DFT results

Formula & Space group & experiment & Method & Result \\
\hline
KBaFeO3 & #64 & - & r2SCAN+U & largest magnetic moment from the spin density integrated over an atomic sphere 3.65 Bohr magnetons; energy difference E_non-AM − EAM between the most stable non-altermagnetic and altermagnetic orders -1.0 meV per magnetic atom \\
InCrS2 & #8 & - & r2SCAN & largest magnetic moment from the spin density integrated over an atomic sphere 2.72 Bohr magnetons \\
BaCuPd2F8 & #2 & - & r2SCAN+U & largest magnetic moment from the spin density integrated over an atomic sphere 0.78 Bohr magnetons \\
Na3Mn2NpSe6 & C2/m & - & r2SCAN & largest magnetic moment from the spin density integrated over an atomic sphere 4.22 Bohr magnetons \\
Cr3CoN & #63 & - & r2SCAN & largest magnetic moment from the spin density integrated over an atomic sphere 2.26 Bohr magnetons \\
Ti6Al2Ge & #189 & - & r2SCAN & largest magnetic moment from the spin density integrated over an atomic sphere 0.69 Bohr magnetons \\
Ce2Ti2SiO9 & #12 & - & r2SCAN+U & largest magnetic moment from the spin density integrated over an atomic sphere 0.94 Bohr magnetons \\
Y2CrC2 & C2/m & - & r2SCAN & largest magnetic moment from the spin density integrated over an atomic sphere 1.03 Bohr magnetons \\
BaFeF5 & #15 & - & r2SCAN+U & largest magnetic moment from the spin density integrated over an atomic sphere 4.06 Bohr magnetons; energy difference E_non-AM − EAM between the most stable non-altermagnetic and altermagnetic orders -0.5 meV per magnetic atom \\
Fe2MnAl & I4mm & - & r2SCAN & largest magnetic moment from the spin density integrated over an atomic sphere 3.38 Bohr magnetons \\
Ca2Fe2P2N & C2/m & - & r2SCAN & largest magnetic moment from the spin density integrated over an atomic sphere 2.53 Bohr magnetons \\
FeRhAl2 & #123 & - & r2SCAN & largest magnetic moment from the spin density integrated over an atomic sphere 2.20 Bohr magnetons \\
Li3UO4 & #139 & - & r2SCAN+U & largest magnetic moment from the spin density integrated over an atomic sphere 0.84 Bohr magnetons \\
La8FeCu2 & C2/m & - & r2SCAN & largest magnetic moment from the spin density integrated over an atomic sphere 0.90 Bohr magnetons \\
Li4MnSi2S7 & #9 & - & r2SCAN & largest magnetic moment from the spin density integrated over an atomic sphere 4.21 Bohr magnetons; energy difference E_non-AM − EAM between the most stable non-altermagnetic and altermagnetic orders -1.5 meV per magnetic atom \\
Fe2IrPt & #139 & FePt0.5Ir0.5 (alloy): ordered moment 3 μB (powder, for Fe, neutron diffraction) & r2SCAN & largest magnetic moment from the spin density integrated over an atomic sphere 3.29 Bohr magnetons \\
Li2ScPuO6 & #146 & - & r2SCAN+U & largest magnetic moment from the spin density integrated over an atomic sphere 1.25 Bohr magnetons \\
Tl2CaPaS4 & #10 & - & r2SCAN+rVV10 & largest magnetic moment from the spin density integrated over an atomic sphere 0.76 Bohr magnetons \\
LaMnCoGe2 & #119 & - & r2SCAN & largest magnetic moment from the spin density integrated over an atomic sphere 3.54 Bohr magnetons \\
TaFeGa & #189 & - & r2SCAN & largest magnetic moment from the spin density integrated over an atomic sphere 1.91 Bohr magnetons \\
Ca3Co2O7 & #9 & - & r2SCAN+U & largest magnetic moment from the spin density integrated over an atomic sphere 2.25 Bohr magnetons; energy difference E_non-AM − EAM between the most stable non-altermagnetic and altermagnetic orders -47 meV per magnetic atom \\
Li4MnFeO6 & #5 & - & r2SCAN+U & largest magnetic moment from the spin density integrated over an atomic sphere 3.34 Bohr magnetons \\
Cu2MnGeS4 & #31 & ordered moment 4.3 μB (for Mn, neutron diffraction) & r2SCAN & largest magnetic moment from the spin density integrated over an atomic sphere 4.15 Bohr magnetons; energy difference E_non-AM − EAM between the most stable non-altermagnetic and altermagnetic orders -5.4 meV per magnetic atom \\
LaYCo2Ga2 & #164 & - & r2SCAN & largest magnetic moment from the spin density integrated over an atomic sphere 1.52 Bohr magnetons \\